Calculated properties

At the HSE06 hybrid DFT level, B₃As₂P (I4̄m2) shows a magnetization M of 0.00 μB/atom.
At the r2SCAN meta-GGA level, RhPtO₄ (P2/m) shows a volume per atom of 10.6 Å3/atom.
According to r²SCAN+rVV10 and r²SCAN, TbCsSiS₄ (P2₁2₁2₁) has a frequency of the most intense Raman mode of 407 cm-1, a Raman peak area percent (strongest line) of 37, an absolute Raman efficiency of the dominant peak of 320 ×10⁻⁹ per cm per sr, a total Raman scattering efficiency of 880 ×10⁻⁹ per cm per sr and an average electronic dielectric constant of 4.33.
In the lab, SiO2 (C2221) shows a = 5.034, b = 8.755, c = 8.212 Å (diffraction, on the paper's own axes). In the lab, unstrained SiO2 (α-tridymite, C2221) shows a density of 2.26 g/cm³ (natural mineral). At the HSE06 hybrid DFT level, orthorhombic tridymite (SiO₂) (C222₁) (-2% uniaxial strain along [001]) shows a unit-cell parameter a of 4.988 Å, a unit-cell edge length b of 8.907 Å, a unit-cell edge length c of 8.181 Å, a mass per unit volume of 2.196 g/cm3, an avg. NN distance r_NN of 1.604 Å and a shortest bond length from O to its first coordination sphere of 1.599 Å.
According to r2SCAN meta-GGA, ordered Ba₀.₅Sr₀.₅La₂O₄ (Pmc2₁) has a rate of change of the band gap with pressure of -34.1 meV/GPa, a theoretical volume deformation potential of the band gap a_V of 2.40 eV, a theoretical change in the smallest direct energy gap per unit volumetric strain of 2.30 eV and a K of 70.2 GPa.
According to DFT (PBEsol), BiLu₅Se₄ (Immm) (on the lattice of Sc5BiSe4) has a D(E) averaged from about 0.2 eV below to about 0.2 eV above E_F of 0.383 states/eV per atom, a G_Hill of 43.95 GPa, a polycrystalline Young's modulus (Hill) of 117.5 GPa, an isotropic Poisson ratio (VRH) of 0.337, a longitudinal sound velocity v_l (polycrystalline) of 4.016 km/s and a transverse sound velocity v_t of the polycrystalline aggregate of 1.990 km/s.
At the r²SCAN+U level, FeCaF₄ (C2/c) (at 300 K) shows a third- to second-order force ratio F_3/F_2 in percent at classical thermal displacements of 22, a percent 4-phonon contribution to τ⁻¹ of heat-carrying phonons of 10 and a Wigner coherence term as a percentage of total κ_L of 20.
According to r2SCAN meta-GGA, Ni₇Sr₂ (R3̄m) has a Sr 4d PDOS at E_F (states/eV/Sr atom) of 0.19 and a Ni 3d PDOS at E_F (states/eV/Ni atom) of 0.75.
At the DFT (PBEsol) level, 3R-NiAgO₂ (R3̄m) shows a mass per unit volume of 7.43 g/cm3, an E_hull (compound itself excluded from the hull) of -20 meV per atom and a D(E_F) of 0.47 per eV per atom.
At the r²SCAN + SOC level, TiNbFe2 (P4/mmm) shows a MCA constant of -0.50 MJ/m³, a magneto-crystalline anisotropy energy E_MCA of -0.088 meV per magnetic atom and a spin-only magnetisation of 0.30 T.
At the r2SCAN meta-GGA level, ZnIr₂Co (P4mm) (remark: doubtful; without LO-TO splitting) shows a highest optical phonon frequency at Γ of 249 cm-1.
At the r2SCAN meta-GGA level, RuInSr₂O₆ (P2₁/c) shows an In NQCC (absolute value) of 13.5 MHz, an In NQR frequency ν_NQR (highest line) of 2.20 MHz, a V_zz at the Ru nucleus of -0.38 ×10²¹ V/m², a Ru-site field-gradient asymmetry parameter of 0.83, a Ru NQCC (absolute value) of 4.27 MHz and a Ru NQR frequency ν_NQR (highest line) of 1.16 MHz.
Experimentally, FeSe2 (Pnnm) has a volume of 16.51 Å³/atom (148 K, diffraction). At the r²SCAN+D4 level, marcasite-type FeSe2 (Pnnm) shows a volume per atom of 16.3 Å3/atom.
According to r2SCAN meta-GGA, ordered Mo₂BSn₀.₅Ge₀.₅ (P6̄m2) has a formation energy of -0.18 eV/atom.
According to HSE06 hybrid DFT, ordered La₄AsTe₂Se₀.₅S₀.₅ (C2/m) has a theoretical E_g of 0.00 eV.
According to r²SCAN+rVV10, the 119Sn Mössbauer parameters of SnBaTe₂ (P4/mmm) has an isomer shift at Sn nuclei (CaSnO₃ or SnO₂ standard) of 3.65 mm/s, a ΔE_Q(Sn) of -0.05 mm/s, a V_zz at the Sn nucleus of 0.55 ×10²¹ V/m² and a Sn-site field-gradient asymmetry parameter of 0.00.
According to r²SCAN+rVV10, TbKGeS₄ (P2₁) has an average phonon frequency of the K atoms of 100 cm-1, an average phonon frequency of the Tb atoms of 102 cm-1, an average phonon frequency of the Ge atoms of 218 cm-1 and an average phonon frequency of the S atoms of 238 cm-1.
According to r²SCAN+rVV10, RbAsS₃ (P2₁) has an electron effective mass of 0.73 m_e.
According to r2SCAN meta-GGA, Li2BeSiS4 (I-4) (at 300 K) has a κ_L along a in a single 100 nm grain of 8.2 W m⁻¹ K⁻¹, a lattice contribution to the thermal conductivity along b within one grain of size 100 nm of 8.2 W m⁻¹ K⁻¹ and a κ_L along c in a single 100 nm grain of 8.7 W m⁻¹ K⁻¹.
At the r2SCAN meta-GGA level, oxygen at an interfacial interstitial position in the NiGe(001)/Ge(001) contact (1.03×10¹⁴ per cm²) (remark: another sort of site lies lower; the Fermi level reaches a band edge; an idealized interface; this method failed its lab check) shows a Φ_Bn of 0.36 eV and a Schottky barrier height for holes of -0.01 eV.
According to WC, Ag₂SrS₂ (P3̄m1) has a theoretical direct gap E_g,dir of 0.695 eV.
According to r²SCANh, CoPbNaH₆ (Cm) has a theoretical E_g of 2.48 eV.
According to r2SCAN meta-GGA, RuNdAsO (P4/nmm) has an average interband ε₂ between 800 and 2500 nm of 4.2.
At the r2SCAN meta-GGA level, AuY₃O (Cmcm) shows a single-crystal elastic constant C44 of 36.3 GPa, a single-crystal elastic constant C55 of 56.1 GPa and a single-crystal elastic constant C66 of 48.8 GPa.
At the r²SCAN + SOC level, Cu4FeSe4 (I-42m) shows a MCA constant of 0.15 MJ/m³, a magneto-crystalline anisotropy energy E_MCA of 0.17 meV per magnetic atom, a magnetocrystalline anisotropy field μ₀H_A of 1.4 T, a magnetic hardness parameter of 1.63, a BH_max limit of 15 kJ/m³ and a spin-only magnetisation of 0.27 T.
According to r²SCAN with HSE06 band edges, strontium on the platinum site (Sr(Pt)) in PtSr₈Si₂O₁₄ (C2) (remark: further charges may be stable) has a ZPL position for electron capture by a center of charge -1 of 2.55 eV, a lattice relaxation energy for electron capture by the -1 charge state of 1.42 eV, a mean phonon energy ħω for electron capture at q = -1 of 43 meV, a lower-bound Huang-Rhys factor for capture of an electron by the defect with charge -1 of 33.1, a configuration-coordinate crossing-point barrier for electron capture by the -1 charge state of 0.23 eV and an emission peak energy for radiative electron capture in charge state -1 of 1.13 eV.
At the r2SCAN meta-GGA level, Sr₂GeSi₂ (C2/m) shows a Re(ε) at 633 nm of 5.4 and an imaginary permittivity ε″ at 633 nm of 10.
At the r2SCAN meta-GGA level, BaCaMg2Si2 (P-3m1) shows a modulus of rigidity of 32.9 GPa, a tensile modulus of 79.0 GPa, a Poisson ratio of 0.20, a mass per unit volume of 2.99 g/cm3, a K of 42.8 GPa and a universal anisotropy of 0.30.
At the r²SCAN+rVV10 level, Y₆As₅Te (C2/m) shows an imaginary part of the interband dielectric function at 0.5 eV of 0.59, an imaginary part of the interband dielectric function at 0.75 eV of 0.16, an imaginary part of the interband dielectric function at 1 eV of 0.07, an imaginary part of the interband dielectric function at 1.25 eV of 0.05, an imaginary part of the interband dielectric function at 1.5 eV of 1.7 and an imaginary part of the interband dielectric function at 2 eV of 7.2.
At the r²SCAN+U and HSE06 level, Y2VO5 (C2/c) shows a highest longitudinal-optic (LO) polar mode frequency of 880 cm-1.
At the HSE06 hybrid DFT level, NaAsSeS (Pm) shows a theoretical minimum vertical gap between the valence and conduction bands of 0.68 eV.
At the r²SCAN+U level, FeMnLaCaO₆ (Pc) shows a modulus of rigidity of 95.4 GPa, a tensile modulus of 244 GPa, a Poisson ratio of 0.28, a mass per unit volume of 5.66 g/cm3, a K of 186 GPa and a universal anisotropy of 0.03.